Crystal & Space group & Functional & Result & observed \\
\hline
AgMgAsO4 & I-4 & r²SCAN & average phonon frequency of the Ag atoms 74 1/cm; average phonon frequency of the Mg atoms 347 1/cm; average phonon frequency of the As atoms 322 1/cm; average phonon frequency of the O atoms 455 1/cm & - \\
4Hc-TaSe2 & P63mc & r2SCAN+rVV10 & average phonon frequency ⟨ω⟩ 163 1/cm; Θ_D from the first moment of the phonon DOS 313 K; maximum phonon gap 10 1/cm; zero-point energy 30.3 meV per atom; constant-volume specific heat capacity at 298 K 0.208 J/(g K) & TaSe2 (1T, commensurate CDW (star-of-David), triclinic AC stacking, P-1): Debye temperature 206 K (single crystal, calorimetric, specific heat) \\
potassium azidotetrazolate & #14 & r²SCAN & average phonon frequency of the K atoms 109 1/cm; average phonon frequency of the C atoms 940 1/cm; average phonon frequency of the N atoms 676 1/cm & - \\
zircon-type scandium orthoarsenate & - & r²SCAN & average phonon frequency of the Sc atoms 264 1/cm; average phonon frequency of the As atoms 340 1/cm; average phonon frequency of the O atoms 469 1/cm & - \\
Sc2TiO5 & #36 & r²SCAN & average phonon frequency of the Sc atoms 299 1/cm; average phonon frequency of the Ti atoms 311 1/cm; average phonon frequency of the O atoms 436 1/cm & - \\
Ag2FeF5 & #71 & r2SCAN+U & average phonon frequency of the Ag atoms 85 1/cm; average phonon frequency of the Fe atoms 276 1/cm; average phonon frequency of the F atoms 264 1/cm & - \\
ordered Hg0.5Cd0.5Te & #122 & r2SCAN+rVV10 & average phonon frequency of the Hg atoms 58 1/cm; average phonon frequency of the Cd atoms 94 1/cm; average phonon frequency of the Te atoms 109 1/cm & - \\
lanthanum phosphinate & #2 & r²SCAN & average phonon frequency of the La atoms 134 1/cm; average phonon frequency of the H atoms 1404 1/cm; average phonon frequency of the P atoms 491 1/cm; average phonon frequency of the O atoms 451 1/cm & - \\
Hg2OI & #15 & r2SCAN+rVV10 & average phonon frequency of the Hg atoms 78 1/cm; average phonon frequency of the O atoms 386 1/cm; average phonon frequency of the I atoms 64 1/cm & - \\
Sr2ZnRhO6 & #14 & r²SCAN & average phonon frequency ⟨ω⟩ 291 1/cm; Θ_D from the first moment of the phonon DOS 559 K; maximum phonon gap 8 1/cm; zero-point energy 54.2 meV per atom; constant-volume specific heat capacity at 298 K 0.469 J/(g K) & - \\
gallium antimonate & #14 & r²SCAN & average phonon frequency of the Ga atoms 225 1/cm; average phonon frequency of the Sb atoms 248 1/cm; average phonon frequency of the O atoms 491 1/cm & - \\
Ba2TmCu3O6 & #123 & r²SCAN & average phonon frequency of the Ba atoms 102 1/cm; average phonon frequency of the Tm atoms 119 1/cm; average phonon frequency of the Cu atoms 207 1/cm; average phonon frequency of the O atoms 370 1/cm & - \\